Calculated properties

formula & symmetry & functional & result & experimental value \\
\hline
Ga$_2$InBa$_8$ & C2/m & r²SCAN & energy above the convex hull 10 meV per atom; cohesive energy (E$_{coh}$) 2.52 eV per atom; density of states at the Fermi energy 0.52 per eV per atom; bare Sommerfeld coefficient 13.4 mJ/(mol K²); volumetric mass density 4.57 g/cc & - \\
RhPd2Pt8 & C2/m & r²SCAN & energy above the convex hull 7 meV per atom; cohesive energy (E$_{coh}$) 5.40 eV per atom; density of states at the Fermi energy 1.38 per eV per atom; bare Sommerfeld coefficient 35.8 mJ/(mol K²); volumetric mass density 18.73 g/cc; energy of formation including the spin-orbit interaction -0.028 eV per atom & - \\
Ta$_2$Ti$_4$Ge$_5$ & Ibam & PBEsol+DMFT at 600 K with a fixed double counting & DMFT magnetic-ion character of the band-edge states (lesser of the two edge values, 0 if there is no gap or a broad band defines it) 0.00 %; electronic heat capacity coefficient by DMFT 18.3 mJ/(mol K²) & - \\
CuTlO & C2/c & r2SCAN+U, harmonic & r2SCAN+U top-to-bottom frequency ratio of the first phonon gap (1 if gapless) 1.24; r2SCAN+U ZPE 36.9 meV per atom; phonon entropy at 298 K calculated with r²SCAN+U 123.9 J/(mol K) & - \\
Ca2STe & R-3m & PBEsol & entropy S at T = 298.15 K 137.36 J/(mol K) & - \\
Ir$_3$Co$_2$ & R$\bar{3}$m & r²SCAN & energy above the convex hull 39 meV per atom; cohesive energy (E$_{coh}$) 6.13 eV per atom; density of states at the Fermi energy 0.99 per eV per atom; bare Sommerfeld coefficient 11.70 mJ/(mol K²); volumetric mass density 17.63 g/cc; energy of formation including the spin-orbit interaction 0.032 eV per atom & - \\
BaMg2P2 & I4/mmm & PET-OMAD-S (machine-learned potential) & lowest optical phonon frequency at Γ (imaginary shown as negative) 62.64 cm⁻¹; linear CTE α$_{avg}$ (300 K) 17.24 ppm/°C; linear thermal expansivity normal to the c-axis at 300 K 5.793 ppm/°C; linear thermal expansion coefficient parallel to the c axis at 300 K 40.14 ppm/°C; heat-capacity-weighted average of the mode Grüneisen parameters at 300 K 1.474; C$_p$ at 300 K 116.10 J/(mol K) & - \\
Cr3Si-type Nb$_3$Sb & - & PBEsol+DMFT & electronic specific heat coefficient C$_{el}$/T 4.164 mJ/(mol K²) & Sommerfeld coefficient 4.4 mJ/(mol K²) (A15, heat capacity) \\
Au$_2$PuRbSb$_2$ & P$\bar{3}$m1 & r2SCAN+rVV10 & energy above the convex hull 0.0 meV per atom; cohesive energy (E$_{coh}$) 3.62 eV per atom; density of states at the Fermi energy 0.08 per eV per atom; bare Sommerfeld coefficient 1.14 mJ/(mol K²); volumetric mass density 9.16 g/cc; energy of formation including the spin-orbit interaction -0.646 eV per atom & - \\
PtSrAs & P6$_3$/mmc & r²SCAN & superconducting energy gap 0.65 meV; relative variation of the superconducting energy gap Δ 42 %; London penetration depth λ$_L$ 55 nm; coherence length 100 nm; electronic specific heat coefficient γ including electron-phonon enhancement 8.1 mJ/(K² mol of formula units); Fermi-level density of states g(E$_F$) summed over spin 0.64 per eV per atom & Sommerfeld coefficient 7.32 mJ/(mol K²) \\
AlCuRu$_2$ & P4/mmm & PBEsol+DMFT & electronic specific heat coefficient C$_{el}$/T 9.532 mJ/(mol K²) & - \\
TiPdZnIn & F-43m & r²SCAN & energy above the convex hull 82 meV per atom; cohesive energy (E$_{coh}$) 3.54 eV per atom; density of states at the Fermi energy 0.49 per eV per atom; bare Sommerfeld coefficient 4.60 mJ/(mol K²); volumetric mass density 8.48 g/cc & - \\